Task: estimate the r²SCAN result for MgZrIrCo (P4/nmm).
Answer: magnetization M 0.14 μ_B/atom

Q: What does r²SCAN with HSE06 band edges give for Cl_O in Bi3TaO7 (P-1) (Wyckoff position 2i (0.47, 0.38, 0.69), at the chemical potential limit that most favours the defect) (remark: further charges may be stable)?
A: The energy of formation for net charge +1 with the electron chemical potential at the VBM is 0.16 eV.

Task: estimate the r²SCAN+rVV10 result for sphalerite zinc telluride.
Answer: atomic volume 28.1 Å³ per atom
Measurements on it find a volume of 28.22 Å³/atom (diffraction).

Task: estimate the PBEsol+DMFT result for HfTi2N2 (Immm).
Answer: calculated bandgap 0.00 eV

Task: estimate the r²SCAN+rVV10 result for K3Pu3GeS8 (R-3m).
Answer: distance to the convex hull 90 meV/atom, atomisation energy per atom 4.44 eV atom⁻¹, mass density 4.81 g/cm3 and formation enthalpy with spin-orbit coupling -1.603 eV atom⁻¹

Task: estimate the r²SCAN shifted to the HSE06 gap result for Tl2Zn3RuF12 (R-3m).
Answer: calculated energy difference ΔE (absorption onset minus band gap) 0.04 eV, direct absorption onset at α = 10 μm⁻¹ 5.08 eV, direct-transition absorption coefficient α(589 nm) 0.00 per μm and ideal solar cell efficiency η (thickness L = 0.5 μm, direct absorption) 1.6 %

Q: What does mTASK give for cubic double perovskite Sr2CrNbO6 (opposite spins on successive (111) layers)?
A: The magnetization M is 0.00 μ_B/atom.

Q: What does r²SCAN give for Ag4In2Ga5 (Immm)?
A: The formation enthalpy is 0.06 eV atom⁻¹.

Task: estimate the r²SCAN result for Hf4Pd15In (P4/mmm).
Answer: interband ε2 averaged over 800–2500 nm 16

Q: What does r²SCAN give for amorphous Hf0.6Cu0.4 (remark: a learned potential made the glass)?
A: The harmonic heat capacity at 100 K is 0.142 kJ/(kg K), the harmonic heat capacity at 150 K is 0.164 kJ/(kg K), the harmonic heat capacity at 200 K is 0.174 kJ/(kg K), the harmonic heat capacity at 250 K is 0.179 kJ/(kg K), the harmonic heat capacity at 300 K is 0.182 kJ/(kg K) and the harmonic heat capacity at 400 K is 0.184 kJ/(kg K).

Q: What does r²SCAN give for H-phase Ti2AlC?
A: The calculated bandgap is 0.00 eV.
Measurements on it find a band gap of 0 eV (MAX phase, a metal, no gap).

Task: estimate the r²SCAN result for TiSn2 (I4/mmm).
Answer: max. atomic moment 0.53 μ_B, saturation magnetisation μ_0M_s 0.00 T, absolute DOS spin polarization at EF 0.00 % and energy of the lowest non-ferromagnetic order relative to the ferromagnetic state -5.3 meV per magnetic atom